Computed values

1. Al₅Mo (No. 182): r²SCAN one-dimensional r.m.s. amplitude of vibration of molybdenum atoms at 298 K 0.054 Å, one-dimensional r.m.s. amplitude of vibration of aluminum atoms at 298 K 0.074 Å
2. BiCaO₂Cl (No. 11), (010) slab, 4.1 Å slab: HSE surface energy σ 0.5 J m⁻²
3. NiHfGe (No. 62): rev-vdW-DF2 calculated VBM–CBM gap 0.0 eV
4. InSbTe₃ (No. 160), under +3% shear between [1-100] and [0001]: rVV10 wavenumber of the lowest-lying optical phonon at the Brillouin zone centre (negative if imaginary) 33.18 cm⁻¹
5. V₂Ti₄O₉ (No. 9): r²SCAN+U cell volume per atom 11 Å^3/atom
6. W₄VTa (No. 123): r²SCAN ΔHf -0.1 eV per atom
7. Co₅SiB₂ (No. 140): r²SCAN ΔHf -0.2 eV per atom
8. Pr5Sn3 (P63/mcm): r²SCAN 11 component of the elastic stiffness tensor in Voigt notation 106 GPa, 12 component of the elastic stiffness tensor in Voigt notation 31.6 GPa, 13 component of the elastic stiffness tensor in Voigt notation 32.0 GPa, 33 component of the elastic stiffness tensor in Voigt notation 80.4 GPa, 44 component of the elastic stiffness tensor in Voigt notation 31.1 GPa
9. MgPbSeTe (No. 186): r²SCAN0 calculated VBM–CBM gap 2.5 eV
10. C₁₄H₁₁NO₂S (No. 2): r²SCAN+rVV10 shortest C–H bond length 1.08 Å, minimum C–C interatomic distance 1.39 Å, shortest O–S bond length 1.44 Å, shortest C–N bond length 1.48 Å
11. BaAlSi5O2N7 (P1), at 300 K: r²SCAN phonon frequency below which 50% of the heat is carried for a grain size of 100 nm 214 cm⁻¹, phonon frequency below which 90% of the heat is carried for a grain size of 100 nm 456 cm⁻¹
12. delafossite CuScO₂ (No. 166): B1WC calculated VBM–CBM gap 3.6 eV; vs measured: optical gap = 3.88 eV (3-layer polytype, powder, UV-vis absorption spectra)